- N4 Si1 Ti3 (No. 221): DFT-r2SCAN incompressibility 248 GPa
- Mo1 O3 (No. 63): r2SCAN+rVV10 incompressibility 38 GPa
- O20 Sn3 Ti7 (No. 65): DFT-r2SCAN incompressibility 223 GPa
- rocksalt GeSe (No. 225): DFT-r2SCAN incompressibility 61 GPa [expt.: GeSe (Pnma): bulk modulus 37.9 GPa]
- Al1 Fe2 O4 (No. 119): r2SCAN+U (remark: In frozen waves, with the same functional and other k-points, the mode nearest to the one at 555i cm⁻¹ lies at 453i, so that frequency is doubtful; In frozen waves, with the same functional and other k-points, the mode nearest to the one at 71 cm⁻¹ lies at 145, so that frequency is doubtful; In frozen waves, with the same functional and other k-points, the mode nearest to the one at 170 cm⁻¹ lies at 151, so that frequency is doubtful; In frozen waves, with the same functional and other k-points, the mode nearest to the one at 544 cm⁻¹ lies at 515, so that frequency is doubtful) incompressibility 208 GPa